C3H3O2N4I (P-1, 26 atoms per cell, 150 K, diffraction) was studied experimentally, and its unit-cell volume equals 339.9 Å³.
B4C (rhombohedral, R-3m, hexagonal axes, 45 atoms per cell) was studied experimentally, and its unit-cell volume equals 331.5 Å³.
As measured, C5H7ON5Cl2 (Pnma, Z = 4, 100 K, diffraction) is found to have a unit-cell volume of 869.1 Å³.
As measured, BaO2 (I4/mmm, Z = 2) is found to have a unit-cell volume of 98.99 Å³.
As measured, ZnAl2O4 (Fd-3m, Z = 8, polycrystal, powder X-ray diffraction) is found to have a unit-cell volume of 527.4 Å³.
As measured, C3H6O2N (P21, Z = 4, 153 K, diffraction) is found to have a unit-cell volume of 405.6 Å³.
As measured, EuSi2 (α-ThSi2 type, I41/amd, Z = 4, high-pressure high-temperature synthesised form, X-ray diffraction) is found to have a unit-cell volume of 252.9 Å³.
C4H7ClINO (P-1, Z = 2, 110 K, diffraction) was studied experimentally, and its unit-cell volume equals 361.6 Å³.
AsPbF7 (P-1, Z = 2, diffraction) was studied experimentally, and its unit-cell volume equals 237 Å³.
C10H16CoO10 (P-1, Z = 1, 293 K, diffraction) was studied experimentally, and its unit-cell volume equals 332.6 Å³.
As measured, TbH2ClO2 (P21/m, Z = 2, 140 K, diffraction) is found to have a unit-cell volume of 142.5 Å³.
As measured, RuZr (CsCl type, Pm-3m, 2 atoms per cell) is found to have a unit-cell volume of 34.33 Å³.
LiCdPO4 (Pna21, 28 atoms per cell, diffraction) was studied experimentally, and its unit-cell volume equals 323.2 Å³.
Nb3Pb (Cr3Si type, Pm-3n, 8 atoms per cell) was studied experimentally, and its unit-cell volume equals 146.4 Å³.
WC (simple hexagonal, P-6m2, 2 atoms per cell) was studied experimentally, and its unit-cell volume equals 20.63 Å³.
As measured, BTe3O3F15 (P63/m, Z = 2, diffraction) is found to have a unit-cell volume of 677.5 Å³.